Calculated properties

Compound & Space group & Case & Method & Remark & Result & lab value \\
\hline
RbAgZnSe$_{2}$ & C2/m & Pb substitutional on Ag (PbAg), site fraction 1/6 & HSE06 & - & computed maximum bandgap in the neighbourhood of the Fermi energy 1.031 eV; computed E$_{gap}$ (HOMO-LUMO) 0.949 eV; total spin moment per cell 1 Bohr magnetons; largest local magnetic moment (spin contribution) 0.323 Bohr magnetons & - \\
FeVO$_{4}$ & Imma & - & HSE06 & - & computed maximum bandgap in the neighbourhood of the Fermi energy 2.238 eV; computed E$_{gap}$ (HOMO-LUMO) 2.238 eV; largest local magnetic moment (spin contribution) 4.101 Bohr magnetons & FeVO4 (P-1): ordered moment = 4.51 μB (for Fe, the largest of three sites, along the ellipse's major axis, at 2 K, by neutron diffraction); FeVO4 (phase I, P-1): band gap = 2.1 eV \\
orthorhombic K3HWOS4 & Pmn21 & Ta atom occupying a W lattice site, substitution level 1/4 & CAM-B3LYP & doubtful & computed maximum bandgap in the neighbourhood of the Fermi energy 3.327 eV & - \\
MgCu2SiS4 & Pmn21 & Sb substituting for Si, 1 in 4 & optPBE-vdW & - & computed maximum bandgap in the neighbourhood of the Fermi energy 1.276 eV; computed E$_{gap}$ (HOMO-LUMO) 0.018 eV & undoped MgCu2SiS4 (orthorhombic, Pmn21): band gap = 3.2 eV \\